Calculated properties

Q: What does HSE06 give for Ta3Mn [Cmmm]?
A: The cell volume per atom is 16.3 Å³/atom.

Q: What does PET-OMAD-S (machine-learned potential) give for Pd3ZnO6 [Cmmm, no. 65] (under uniaxial strain of -1.5% in the [010] direction)?
A: The cell volume per atom is 10.8 Å³/atom.

Q: What does r2SCAN+rVV10 give for NbPo2 [P63/mmc]?
A: The cell volume per atom is 30.2 Å³/atom.

In experiments on CuAlSe2 (I-42d), the volume is 21.54 Å³/atom (diffraction).
Task: estimate the r2SCAN+D3(BJ)-ATM result for CuAlSe2 [P42/m, no. 84].
Answer: cell volume per atom 25.2 Å³/atom